{"formula": "rhombohedral SnTcF6", "sg": "R-3", "xc": "r²SCAN", "electron effective mass mn* (density of states) [m0]": 22, "conduction band effective density of states Nc at 300 K [cm⁻³]": 2.5e+21, "CB1–CB2 separation within the CBM spin channel [eV]": 0.00, "effective mass (holes) [m0]": 2.6, "m*_DOS,h [m0]": 4.7, "effective density of states in the valence band at 300 K [cm⁻³]": 2.6e+20}
{"formula": "trigonal TlBiMgBr6", "sg": "P-31c", "xc": "r2SCAN+rVV10", "average Bader charge of Tl [e]": 0.73, "average Bader charge of Bi [e]": 1.54, "average Bader charge of Mg [e]": 1.72, "average Bader charge of Br [e]": -0.66}
{"formula": "La9AlGe3S21", "sg": "R3", "xc": "r²SCAN", "energy above the convex hull [meV atom⁻¹]": 0.0, "atomization energy per atom [eV/atom]": 5.23, "mass per unit volume [g cm⁻³]": 4.42}
{"formula": "tetragonal NbRu2Au", "sg": "P4/mmm", "xc": "r²SCAN", "ε2^inter(0.5 eV)": 23, "ε2^inter(0.75 eV)": 35, "ε2^inter(1 eV)": 35, "ε2^inter(1.25 eV)": 36, "ε2^inter(1.5 eV)": 48, "ε2^inter(2 eV)": 51}
{"formula": "rhombohedral Rb4La3BiSe8", "sg": "R-3m", "xc": "r2SCAN+rVV10", "calculated band gap with SOC [eV]": 2.17}
{"formula": "Tm15H4O15F11", "sg": "P3m1", "xc": "r²SCAN", "ΔHf [eV/atom]": -3.81}
{"formula": "tetragonal FeCo2Ir2ZnGa2", "sg": "P4/mmm", "case": "2 + 2 superlattice", "xc": "GGA-PBEsol", "cell volume per atom [A^3/atom]": 12.4}
{"formula": "triclinic MgCrO3", "sg": "P-1", "xc": "r2SCAN+U", "3d-projected electron count per Cr site in the occupied bands": 3.9, "centre of gravity of the occupied Cr 3d states with respect to the top of the valence band [eV]": -3.34, "2p-projected electron count per O site in the occupied bands": 5.1, "centre of gravity of the occupied O 2p states with respect to the top of the valence band [eV]": -3.38}
{"formula": "orthorhombic BaEuGa4O8", "sg": "Imm2", "xc": "r²SCAN", "N(EF) [per eV per atom]": 0.28}
{"formula": "BaCu2O2", "sg": "I41/amd", "xc": "MACE-MPA-0 (machine-learned potential)", "cell volume per atom [A^3/atom]": 16.9, "measured": "volume = 16.48 Å³/atom (diffraction)"}
{"formula": "K2Hg3Si2S8", "sg": "C2", "xc": "r2SCAN+rVV10 shifted to the HSE06 gap", "real part of the refractive index for E ∥ b at 589 nm": 2.21, "n (λ = 589 nm, E at 38° to a)": 2.40, "refractive index at 589 nm at 42° to the c axis": 2.51}
{"formula": "GeS2", "sg": "P21/c", "case": "(100) surface", "xc": "r2SCAN+rVV10", "surface ionization energy [eV]": 6.75}
{"formula": "triclinic C10H8N4I4", "sg": "P-1", "xc": "r2SCAN+rVV10 shifted to the HSE06 gap", "refractive index at 589 nm in a direction 27° from the b axis": 1.76, "refractive index at 589 nm at 21° to the c axis": 2.04, "n (λ = 589 nm, E at 36° to a)": 3.39}
{"formula": "monoclinic Sr2YMoO6", "sg": "P21/c", "xc": "r2SCAN+U", "Sr-projected mean phonon frequency [1/cm]": 126, "Y-projected mean phonon frequency [1/cm]": 205, "Mo-projected mean phonon frequency [1/cm]": 257, "O-projected mean phonon frequency [1/cm]": 379}
{"formula": "monoclinic Li2LaBiSe4", "sg": "P2/m", "xc": "r2SCAN shifted to the HSE06 gap + spin-orbit coupling", "n (λ = 589 nm, E at 24° to a)": 3.72, "refractive index at 589 nm at 45° to the c axis": 3.86, "real part of the refractive index for E ∥ b at 589 nm": 4.13}
{"formula": "wurtzite GaN", "sg": "P63mc", "case": "interstitial Mn", "xc": "r2SCAN with HSE06 band edges", "zero-phonon energy for hole capture at a centre of charge +1 [eV]": 2.55}
{"formula": "orthorhombic Y2Pd2Ga", "sg": "Immm", "xc": "r²SCAN", "spectral width of the indefinite-permittivity range [eV]": 0.00, "average imaginary part of the interband relative permittivity (800–2500 nm)": 32}
{"formula": "trigonal Cd2Zn4S3Se3", "sg": "P3m1", "xc": "DFT-LDA", "calculated VBM–CBM gap [eV]": 0.61}
{"formula": "monoclinic GeVF5", "sg": "C2/c", "xc": "r2SCAN+U", "electron effective mass mn* (density of states) [m0]": 13, "conduction band effective density of states Nc at 300 K [cm⁻³]": 1.2e+21, "CB1–CB2 separation within the CBM spin channel [eV]": 0.26, "exchange splitting between the conduction band minima of the two spin channels [eV]": 1.24, "effective mass (holes) [m0]": 4.3, "m*_DOS,h [m0]": 6.0}
{"formula": "C2H6KO10P2V2", "sg": "P-1", "xc": "r2SCAN+U+rVV10", "cell volume per atom [A^3/atom]": 11.2, "measured": "volume = 11.66 Å³/atom (293 K, diffraction)"}
{"formula": "monoclinic Sc6Pt5Ga", "sg": "P2/m", "xc": "r²SCAN", "single-crystal elastic constant C44 [GPa]": 40.2, "single-crystal elastic constant C55 [GPa]": 26.8, "single-crystal elastic constant C66 [GPa]": 57.7, "single-crystal elastic constant C15 [GPa]": -0.6, "single-crystal elastic constant C25 [GPa]": 0.1, "single-crystal elastic constant C35 [GPa]": 2.0}
{"formula": "tetragonal SrRuIrSi2", "sg": "I-4m2", "xc": "GGA-PBEsol", "elastic stiffness coefficient c33 [GPa]": 133.1, "elastic stiffness coefficient c44 [GPa]": 80.39, "direction-averaged Drude plasma frequency [eV]": 4.003, "intraband plasma frequency ωp (E ∥ ab) [eV]": 3.525, "ħω_p,c [eV]": 4.818, "bulk resistivity × MFP, directional mean [10⁻¹⁶ Ω m²]": 15.95}
{"formula": "triclinic C30H30N2O16Tm2", "sg": "P-1", "xc": "r2SCAN+rVV10 shifted to the HSE06 gap", "refractive index at 589 nm at 48° to the c axis": 1.72, "n (λ = 589 nm, E at 7° to a)": 1.77, "refractive index at 589 nm in a direction 16° from the b axis": 1.79}
{"formula": "orthorhombic CuTe (001) on tetragonal BaWO4 (001)", "xc": "r2SCAN+rVV10", "remark": "this method failed a lab check: work of separation", "work of separation [J m-2]": 0.30}
{"formula": "V", "sg": "Im-3m", "case": "Co substituting for V, 6.25% Co", "xc": "vdW-DF3-opt1", "electronic density of states near the Fermi level (within about 0.4 eV) [states/eV per atom]": 1.443}
{"formula": "TiRuZn", "sg": "I4mm", "xc": "r²SCAN", "shear modulus [GPa]": 91.0, "Young's modulus of elasticity [GPa]": 233, "lateral contraction ratio ν": 0.28, "mass per unit volume [g cm⁻³]": 8.27, "inverse volume compressibility [GPa]": 174, "universal anisotropy": 0.44}
{"formula": "orthorhombic CaCoSnO4", "sg": "Imma", "xc": "r2SCAN+U", "θCW [K]": -16}
{"formula": "Ba2Pd2Al", "sg": "R-3m", "xc": "r2SCAN+rVV10", "remark": "elastically unstable", "single-crystal elastic constant C11 [GPa]": 64.3, "single-crystal elastic constant C12 [GPa]": 22.4, "single-crystal elastic constant C13 [GPa]": 5.7, "single-crystal elastic constant C33 [GPa]": 33.7, "single-crystal elastic constant C44 [GPa]": -2.0, "single-crystal elastic constant C14 [GPa]": 0.5}
{"formula": "rhombohedral Ac2SnAt2", "sg": "R-3m", "xc": "r2SCAN+rVV10", "energy above the convex hull [meV atom⁻¹]": 0.0, "mass per unit volume [g cm⁻³]": 7.24, "energy of formation including the spin-orbit interaction [eV/atom]": -1.189}
{"formula": "CsYFeCl6", "sg": "C2", "xc": "r2SCAN+U+rVV10", "μ_0M_s [T]": 0.16}
{"formula": "MnPd6Ga5", "sg": "Cmmm", "xc": "r²SCAN", "cell volume per atom [A^3/atom]": 14.6}
{"formula": "Mg3Ag2Al4", "sg": "C2/m", "xc": "r²SCAN", "λ at the reflectance dip [nm]": 570, "reflectance at the dip minimum [%]": 72}